{"formula": "orthorhombic LiFePO4 (lithium iron phosphate)", "sg": "Cmcm, #63", "xc": "r2SCAN+U", "pressure coefficient of the highest-frequency mode [cm-1/GPa]": 4.9, "Grüneisen parameter of the highest-frequency mode": 0.52, "minimum Grüneisen coefficient of vibrational modes with wavenumbers of at least 50 cm-1": -0.5, "bulk modulus of elasticity [GPa]": 117, "expt.": "LiFePO4 (olivine, Pnma): bulk modulus = 99 GPa (powder, 300 K, equation of state from X-ray diffraction)"}
{"formula": "CdZn3Te4", "sg": "P-43m", "xc": "r2SCAN+rVV10", "pressure coefficient of the highest-frequency mode [cm-1/GPa]": 6.6, "Grüneisen parameter of the highest-frequency mode": 1.85, "minimum Grüneisen coefficient of vibrational modes with wavenumbers of at least 50 cm-1": -1.8, "bulk modulus of elasticity [GPa]": 49}
{"formula": "tau-Co20Al3B6", "xc": "DFT (r2SCAN)", "pressure coefficient of the highest-frequency mode [cm-1/GPa]": 4.7, "Grüneisen parameter of the highest-frequency mode": 1.78, "minimum Grüneisen coefficient of vibrational modes with wavenumbers of at least 50 cm-1": 1.38, "bulk modulus of elasticity [GPa]": 220}